DFT results

| formula | space group | case | method | remark | result | lab value |
|---|---|---|---|---|---|---|
| tetragonal Pd$_7$ZnP$_2$Te$_2$ | #139 | - | r2SCAN | - | convex hull distance ΔE$_{hull}$ 79 meV per atom; atomisation energy per atom 3.87 eV/atom; total DOS at the Fermi energy 0.39 per eV per atom; unenhanced Sommerfeld coefficient γ 11.0 mJ/(mol K²); ρ 8.64 g/cm3; formation enthalpy with spin-orbit coupling -0.415 eV/atom | - |
| MgAl2SiN4 | I-42m | - | r2SCAN | - | vibrational contribution to the entropy at 50 K 0.8 J/(mol K); vibrational contribution to the entropy at 100 K 8.8 J/(mol K); vibrational contribution to the entropy at 200 K 41.6 J/(mol K); vibrational contribution to the entropy at 298 K 80.8 J/(mol K); vibrational contribution to the entropy at 600 K 184.8 J/(mol K); vibrational contribution to the entropy at 1000 K 277.6 J/(mol K) | - |
| NiPt | I41/amd | (001) surface, 5.7 Å film | PBEsol+DMFT | - | linear specific heat coefficient γ 25.24 mJ/(mol K²) | - |
| monoclinic ScTiNiSi$_2$ | #12 | - | r2SCAN | - | convex hull distance ΔE$_{hull}$ 30 meV per atom; atomisation energy per atom 5.38 eV/atom; total DOS at the Fermi energy 0.45 per eV per atom; unenhanced Sommerfeld coefficient γ 5.35 mJ/(mol K²); ρ 4.63 g/cm3 | - |
| hexagonal Co$_6$NiAs$_4$ | #187 | - | r2SCAN | - | convex hull distance ΔE$_{hull}$ 130 meV per atom; atomisation energy per atom 4.09 eV/atom; total DOS at the Fermi energy 0.44 per eV per atom; unenhanced Sommerfeld coefficient γ 11.4 mJ/(mol K²); ρ 8.73 g/cm3 | - |
| Cr3Si-type triniobium aluminide (Nb3Al) | - | - | PBEsol+DMFT | - | linear specific heat coefficient γ 20.844 mJ/(mol K²) | Sommerfeld coefficient = 36 mJ/(mol K²) (A15) |
| orthorhombic LaEuPd$_2$ | #38 | - | r2SCAN | - | convex hull distance ΔE$_{hull}$ 0.0 meV per atom; atomisation energy per atom 4.36 eV/atom; total DOS at the Fermi energy 0.75 per eV per atom; unenhanced Sommerfeld coefficient γ 7.08 mJ/(mol K²); ρ 8.29 g/cm3 | - |
| orthorhombic BaSr$_4$Fe$_5$O$_{15}$ | #65 | - | r2SCAN+U | - | convex hull distance ΔE$_{hull}$ 12 meV per atom; total DOS at the Fermi energy 0.12 per eV per atom; unenhanced Sommerfeld coefficient γ 7.2 mJ/(mol K²); ρ 5.76 g/cm3 | - |
| orthorhombic HfZrNi$_4$Si$_4$ | #65 | 1/1 superlattice | PBEsol+DMFT | - | linear specific heat coefficient γ 13.24 mJ/(mol K²) | - |
| DyIr3B2 | P6/mmm | - | r2SCAN | 4f levels left out | convex hull distance ΔE$_{hull}$ 5 meV per atom; total DOS at the Fermi energy 0.28 per eV per atom; unenhanced Sommerfeld coefficient γ 3.96 mJ/(mol K²); ρ 15.8 g/cm3; formation enthalpy with spin-orbit coupling -0.751 eV/atom | - |
| hexagonal TlBi$_2$ | #191 | - | PBEsol with the coupling to phonons, with spin-orbit coupling | - | electronic specific heat coefficient γ including spin-orbit coupling 9.17 mJ/(mol K²) | Sommerfeld coefficient = 8.64 mJ/(mol K²) (below 4 K, by relaxation calorimetry, on a polycrystal) |
| patronite vanadium tetrasulphide (VS4) | #15 | - | r2SCAN+rVV10 | - | vibrational contribution to the entropy at 50 K 12.5 J/(mol K); vibrational contribution to the entropy at 100 K 37.0 J/(mol K); vibrational contribution to the entropy at 200 K 86.5 J/(mol K); vibrational contribution to the entropy at 298 K 126.0 J/(mol K); vibrational contribution to the entropy at 600 K 205.5 J/(mol K); vibrational contribution to the entropy at 1000 K 267.5 J/(mol K) | - |